SrAl<sub>2</sub>In<sub>2</sub> (space group I4/mmm, tetragonal), randomly mixed alloy / r2SCAN meta-GGA / mixing energy 19.6 meV/atom / interaction parameter 0.098 eV per shared site / density 4.85 g/cm³ / volume above Vegard's law -0.4 %
Pd<sub>3</sub>Ga<sub>7</sub> (space group Im-3m, cubic) / r2SCAN meta-GGA / superconducting temperature at other mu star (0.10) 0.39 K / superconducting temperature at other mu star (0.16) 0.00 K
cubic BaSnO3 (space group Pm-3m), at 600 K / r2SCAN meta-GGA / frequency below which heat is carried in 100 nm grains (50%) 134 cm-1 / frequency below which heat is carried in 100 nm grains (90%) 310 cm-1
Sr<sub>2</sub>Co<sub>2</sub>OSe<sub>2</sub>F<sub>2</sub> (space group I4/mmm, tetragonal), at 12 GPa / DFT (PBEsol) / lowest optical phonon at the zone centre (negative if imaginary) 115.0 cm⁻¹
Au6ZnIn (space group Fmmm) / r2SCAN meta-GGA / volume 18 Å³/atom
CaAgAs (space group P4/nmm, tetragonal) / r2SCAN meta-GGA / theoretical least direct gap 0.16 eV
(H<sub>3</sub>O)<sub>2</sub>ZrF<sub>6</sub> (space group C2/c, monoclinic) / r2SCAN+rVV10 / rms displacement along one axis at 298 K (Zr) 0.090 Å / rms displacement along one axis at 298 K (O) 0.132 Å / rms displacement along one axis at 298 K (H) 0.169 Å / rms displacement along one axis at 298 K (F) 0.132 Å
Mg3ReH7 (space group P63/mmc) / r2SCAN meta-GGA / mean Bader basin volume (Mg) 6.0 Å³ / mean Bader basin volume (Re) 20.5 Å³ / mean Bader basin volume (H) 9.7 Å³
CdIn<sub>2</sub>Se<sub>3</sub>S (space group R-3m, rhombohedral) / r2SCAN+rVV10 / density 5.70 g/cm³ / energy above competing phases 8 meV/atom / cohesive energy 3.28 eV/atom
NaAsS2 (space group P21/c), on the r2SCAN structure / HISS / theoretical least direct gap 2.25 eV [experimental value: band gap 2.23 eV]
Cs<sub>2</sub>RbTlPd<sub>2</sub>S<sub>4</sub> (space group Cm, monoclinic), +2.25% shear strain between [001] and [010] / DFT (PBEsol) / lowest optical phonon at the zone centre (negative if imaginary) 32.93 cm⁻¹
Mn<sub>2</sub>CoGe (space group P4/mmm, tetragonal) / r2SCAN+SOC / spin magnetisation 1.95 T [experimental value: Mn2CoGe (F-43m): saturation moment per atom 0.7475 μB (polycrystal, 5 K, SQUID)]
ordered Mg<sub>0.25</sub>Zn<sub>0.75</sub>Se (space group R3m, rhombohedral) / optB88-vdW / theoretical band gap 1.3 eV
Ga3Al2N3P2 (space group R3m), (11-20) surface, 6.8 Å film / HSE06 hybrid DFT / surface ionization energy 5.6 eV
Ag on InAs(110) / r2SCAN meta-GGA / interface energy 0.70 J/m²
Y<sub>4</sub>Pt<sub>3</sub>Si (space group Pmm2, orthorhombic) / r2SCAN meta-GGA (remark: metallic, and in good metals electrons carry most of the heat) / bulk over shear modulus 3.36 / longitudinal sound speed 4.03 km/s / transverse sound speed 1.86 km/s / mean sound speed 2.09 km/s / Debye temperature 222 K / minimum lattice thermal conductivity 0.54 W/(m K)
Hf<sub>2</sub>ZrAs (space group Cmcm, orthorhombic) / r2SCAN meta-GGA / unscreened plasma energy of free electrons 3.24 eV / least unscreened plasma energy over polarisations 2.09 eV / lowest plasmon 18.48 eV / sunlight absorbed by an opaque piece 47 % / daylight through a 10 nm film 22 % / width of hyperbolic range 0.06 eV
CaMg<sub>14</sub>Zr (space group P-6m2, hexagonal) / r2SCAN meta-GGA / formation energy 0.0 eV/atom
Cu<sub>2</sub>MnGaSe<sub>4</sub> (space group I-42m, tetragonal), at 300 K / r2SCAN meta-GGA / cubic forces at classical thermal displacements percent of harmonic 24 / four phonon percent of heat carrying phonons scattering 16 / tunnelling percent of conductivity 2
Sc<sub>4</sub>N<sub>3</sub> (space group R-3m, rhombohedral) / r2SCAN with the coupling to phonons / Sommerfeld coefficient γ in r2SCAN, with any correction for spin-orbit coupling 4.56 mJ/(mol K²)
ScTi3N4 (space group Cmmm) / r2SCAN meta-GGA / energy given off on taking up solid Mg 0.00 eV per Mg atom / mass that the first step takes up as Mg 0.0 %
La2In3Al (space group Fmmm) / r2SCAN meta-GGA / width of hyperbolic range 0.00 eV / mean interband ε2 from 800 to 2500 nm 26
CoZnSn (space group Cmcm) / r2SCAN meta-GGA / log moment slope with log volume 3.31 / hydrostatic bulk modulus 110 GPa
Co<sub>4</sub>Sn (space group R-3m, rhombohedral) / DFT (PBEsol) / volume 13 Å³/atom
ordered GaP<sub>0.75</sub>As<sub>0.25</sub> (space group P-43m, cubic), on the lattice of Ga4P3Sb / SOGGA11-X / theoretical band gap 3.5 eV [experimental value: GaP0.75As0.25 (alloy, F-43m): band gap 2.12 eV (300 K, indirect, single-crystal epitaxial film, optical measurement)]
RbKVCl<sub>6</sub> (space group C2, monoclinic) / r2SCAN+U+rVV10 / energy above hull 104 meV/atom / density 2.27 g/cm³
orthorhombic AuY3N (space group Cmcm) / r2SCAN meta-GGA / magnetisation 0.13 T / spin polarisation at Fermi level 22 %
Y<sub>2</sub>HfN<sub>3</sub> (space group Immm, orthorhombic) / r2SCAN meta-GGA / colour CIELAB (L*) 42 / colour CIELAB (a*) 63 / colour CIELAB (b*) -3 / colour CIELAB (C*) 63
NdPuSbI<sub>2</sub> (space group P3m1, trigonal) / HSE06 hybrid DFT (remark: 4f levels left out) / theoretical band gap 0.0 eV
RbNiAsF<sub>6</sub> (space group P3, trigonal) / r2SCAN+U shifted to the HSE06 gap / onset of direct absorption at 1 per μm 5.55 eV / theoretical onset above band gap 0.03 eV / onset of direct absorption at 10 per μm 6.65 eV / direct absorption at 589 nm 0.00 per μm / efficiency of an ideal solar cell 0.5 μm thick by direct absorption 0.0 %
Fr<sub>2</sub>TlCuBr<sub>6</sub> (space group Fm-3m, cubic) / r2SCAN+rVV10 / theoretical band gap 0.0 eV
ε-Ti2N (space group P42/mnm), -3% uniaxial strain along [001] / OFR2 / density of states within about 0.2 eV of the Fermi level 0.462 states/eV per atom / energy relative to the unstrained cell 14.82 meV/atom / uniaxial stress, positive in tension -13.61 GPa